First-principles data

Compound, Space group, Case, experimental value, Method, Remark, Cell volume per atom [Å^3/atom]
chlorofluoromethane, #4, -, "volume 13.39 Å³/atom (30 K, diffraction)", PBEsol+D3, -, 12.1
ZrMnGe, #129, -, -, r2SCAN meta-GGA, -, 17.4
HfRhPtZn, F-43m, -, -, r2SCAN meta-GGA, -, 15.7
Zr3Pd4In2, #164, -, -, r2SCAN meta-GGA, -, 18.3
holmium cobaltite, #62, -, volume 10.27 Å³/atom (diffraction), HSEsol, -, 9.8
Cd9Ga4Te11, Pmm2, -, -, r²SCAN+rVV10, -, 32.8
silver orthosilicate, #86, -, volume 14.75 Å³/atom (diffraction), r2SCAN meta-GGA, -, 14.5
Sc2SnO, #62, -, -, r2SCAN meta-GGA, -, 19.5
Ti3PbB, #221, -, -, r2SCAN meta-GGA, -, 16.3
Li2Bi2SeS, #6, -, -, SOGGA, -, 24.2
MgSiO3, R3c, -, MgSiO3 (Pbca): volume 10.39 Å³/atom (diffraction), DFT (PBEsol), -, 8.4
C6H8B2Se4, P-1, -, -, HSE06+D3, -, 14.9
PtCu15Zn4, #123, -, -, r2SCAN meta-GGA, -, 12.0
HfMo2VO8, #21, -, -, DFT (PBEsol), not the ground state; doubtful: the cell isn't fully relaxed, 12.4
Y2Ir4Ga3Al, #115, -, -, r2SCAN meta-GGA, -, 17.9
tellurium tetrachloride, #15, -, "volume 29.59 Å³/atom (173 K, diffraction)", SCAN, -, 30.9
Ni8SbAs2, #12, -, -, r2SCAN meta-GGA, -, 12.2
Ba4Pt2ZnCuSb4, Imm2, -, -, r²SCAN+D3(BJ)-ATM, -, 29.6
InGa3Te4, #160, -, -, r²SCAN+D3(BJ), -, 31.7
ThSi2-type yttrium disilicide, #141, uniaxial [100] strain of +3%, unstrained YSi2 (P6/mmm): volume 17.71 Å³/atom (diffraction), DFT (PBEsol), -, 18.9
Sr3ZnO, #221, -, -, MACE-MPA-0 (machine-learned potential), -, 27.9
NiSn, #194, -, volume 18.18 Å³/atom (diffraction), OFR2, -, 16.8
Li18Cd11Sn9SbHS39, #1, -, -, r2SCAN meta-GGA, -, 23.1
Ni3HgAl2, #123, -, -, r2SCAN meta-GGA, -, 12.9